crystal & space group & system & expt. & theory & volume [Å³ per atom] \\
\hline
ScIn$_3$AlN$_5$ & R3m & - & - & r2SCAN & 14.3 \\
TaNi$_4$B$_2$ & Cmmm & - & - & r2SCAN & 9.8 \\
Pd$_2$AuAl$_2$ & Cmc2$_1$ & - & - & r2SCAN & 15.3 \\
Sc$_2$Se$_2$Te & Immm & - & - & r2SCAN & 27.0 \\
PbSiP$_2$ & I$\bar{4}$2d & - & - & HSE06+D3 & 21.1 \\
Al$_2$SnGeO$_7$ & Cm & - & - & HSE06 & 11.5 \\
FeTiN2 & R-3m & no spin & - & r2SCAN & 8.6 \\
FrAuS & Cmcm & - & - & r2SCAN+rVV10 & 34.0 \\
tetraphosphorus nonasulfide & P2$_1$/c & -1% uniaxial deformation along [100] & unstrained P4S9 (P21/c): volume = 25.03 Å³/atom (diffraction) & PET-OMAD-S+D3(BJ) (machine-learned potential) & 21.9 \\
Ta3Co & Cmmm & at 8 GPa & - & EAM (force field) & 15.3 \\
MgGa$_2$Te$_4$ & I422 & external pressure of 2 GPa & - & r2SCAN & 28.4 \\
BeO & Fm-3m & - & BeO (P63mc): volume = 6.90 Å³/atom (diffraction) & PET-OMAD-S (machine-learned potential) & 5.9 \\
SrLa2InN & P4/mmm & - & - & BLYP & 29.4 \\
BaYPt4 & F-43m & - & - & optPBE-vdW & 20.5 \\
Cs$_2$CdSn & Cmcm & - & - & r2SCAN & 46.8 \\
MnFeRhAl & P$\bar{4}$m2 & - & - & r2SCAN & 13.2 \\
Al$_2$Ga$_3$BP$_6$ & Pmm2 & - & - & PET-MAD-S 1.6 (machine-learned potential) & 18.7 \\
Ba$_2$Cu$_4$BiSb$_3$ & P$\bar{4}$m2 & - & - & r2SCAN & 24.1 \\
CaIrInSn & Amm2 & - & - & r2SCAN & 22.3 \\
double perovskite strontium aluminum niobate & - & - & - & vdW-DF2 & 12.7 \\
W3ZnCd2Al6 & Fmmm & - & - & HSE06 & 15.7 \\
Ti4Ru5Al & P4/mmm & +2.4% uniaxial strain along [100] & - & PBEsol & 14.1 \\
SrAlO$_2$F & P1 & - & - & r2SCAN & 14.4 \\
SrCoSb2S5 & P21 & - & - & r2SCAN & 25.3 \\